Computed values

Crystal	Space group	System	Theory	Remark	Result	lab value
tetragonal Zr5FeZn4	P4/mmm, #123	-	r2SCAN	-	normalized volume derivative of the magnetic moment, (V/M)(dM/dV) 2.53	-
orthorhombic ZrSnS4	Imma, #74	-	PBEsol	-	harmonic average of the effective mass of holes over crystal directions 0.633 m0	-
monoclinic Ho5SiS5	Cm, #8	-	r2SCAN	-	formation energy per atom -2.08 eV per atom	-
orthorhombic Ti3Rh5	Pbam, #55	-	r2SCAN	-	average Bader volume per Ti atom 9.0 Å³; average Bader volume per Rh atom 17.6 Å³	-
tetragonal LaMgSn2	I-42m, #121	-	r2SCAN	-	ε′(633 nm) 1.1; imaginary permittivity ε″ at 633 nm 31	-
Sc2Ti2O7	C2/m	on the lattice of Sc2Si2O7	G0W0+BSE	-	EB of the lowest-lying direct exciton 0.633 eV; EX (lowest bright state) 5.176 eV; refractive index at λ = 589 nm from the Bethe–Salpeter equation 2.179	-
ScHfRh	P4/nmm	-	r2SCAN	-	average imaginary part of the interband relative permittivity (800–2500 nm) 33	-
cubic Cs2RbCoCl6	Fm-3m, #225	-	r2SCAN+U+rVV10	-	highest NQR transition frequency for Cl 16.7 MHz	-
hexagonal molybdenum disilicide	-	-2.4% (10-10) biaxial strain	r2SCAN	without LO-TO splitting	highest-frequency Γ mode without LO–TO splitting 457 cm⁻¹	unstrained MoSi2 (I4/mmm): highest zone-centre phonon = 440 cm⁻¹ (Raman scattering)
VRhIrZn	Pmm2	-	r2SCAN+SOC	-	total spin magnetisation (μ₀M_spin) 0.20 T	-
orthorhombic Cs2AgBr2F2	Cmce, #64	-	HSE06	-	theoretical band gap 1.83 eV	-
BaSrAgBi	F-43m	+3% biaxial strain in the (111) plane	GW (G0W0 from r2SCAN)	-	theoretical band gap 0.41 eV	-
monoclinic C4H16Cl4FeN2	P2_1/c, #14	at 2 gigapascals	rVV10	-	net magnetization 0.15 μB per atom	-
Nb5Pd4Si4	I4/m	-	r2SCAN	-	elastic stiffness C11 310 GPa; elastic stiffness C12 112 GPa; elastic stiffness C13 169 GPa; elastic stiffness C33 281 GPa; elastic stiffness C44 116 GPa; elastic stiffness C66 83.6 GPa	-
K2YNpO6	Fm-3m	-	r2SCAN	-	average Bader charge of K 0.86 e; average Bader charge of Y 2.26 e; average Bader charge of Np 2.94 e; average Bader charge of O -1.15 e	-
orthorhombic CaZnGeO4	Cmcm, #63	T = 600 K	r2SCAN	-	upper cut-off frequency enclosing 50% of the integrated spectral thermal conductivity κ(ω) 72 cm⁻¹; upper cut-off frequency enclosing 90% of the integrated spectral thermal conductivity κ(ω) 204 cm⁻¹	-
orthorhombic ZnIn2GeN4	Pmn2_1, #31	temperature: 600, bands: hse06, carriers: electrons, doping: 19	AMSET without the carriers' screening of phonons (r2SCAN's bands fitted to HSE06's, with spin-orbit coupling)	-	thermoelectric power from AMSET for 10¹⁹ electrons/cm³ at 600 K -145 μV/K; maximum n-type power factor at 600 K (AMSET) 4.3 μW/(cm K²); peak n-type thermoelectric power factor S²σ at 600 K along the most favorable axis, from AMSET 4.4 μW/(cm K²); n-type power factor anisotropy at 600 K (AMSET, best-axis peak over worst-axis value at the same doping) 1.0; peak n-type ZT at 600 K with an assumed lattice thermal conductivity 0.21	-
MgB9N (0001) grown on InPS4 (100)	-	-	r2SCAN+rVV10 with HSE06 band edges	-	valence band offset (film relative to the substrate) 1.19 eV; conduction band offset (film relative to the substrate) 0.0742 eV	-
tetragonal AgMn2TlTe4	I-42m, #121	-	HSE06	-	net magnetization 0.00 μB per atom	-
tetragonal AgCd2GaTe4	I-42m, #121	-	r2SCAN+rVV10 shifted to the HSE06 gap	-	refractive index n (λ → ∞) 2.83; electronic dielectric constant 8.03; optical constant n at 589 nm 3.26; long-wavelength Δn 0.015; birefringence (λ = 589 nm) 0.061; absorption threshold for vertical transitions at α = 1 μm⁻¹ 1.50 eV	-
monoclinic FeTaO4 (iron(III) tantalate)	C2/m, #12	-	r2SCAN+U	-	bulk-to-shear modulus ratio 2.89; longitudinal sound velocity 6.49 km/s; S-wave velocity VS 3.16 km/s; mean sound velocity vm 3.55 km/s; Debye temperature θD 452 K; minimum lattice thermal conductivity 1.3 W m⁻¹ K⁻¹	-
monoclinic Sr2ScReO6	P2_1/c, #14	-	r2SCAN	-	spacing between the uppermost valence band and the next one of like spin 0.00 eV	-
diopside (calcium magnesium metasilicate)	C2/c, #15	ion: Mn2+, site: Ca	r2SCAN+U, scaled to measurement	-	r2SCAN+U-derived photon energy of Mn(II) emission 2.13 eV	-
monoclinic Ca3EuV4O12	Pm, #6	-	r2SCAN+U	-	μ0M 0.35 T; spin polarization at the Fermi level 77 %	-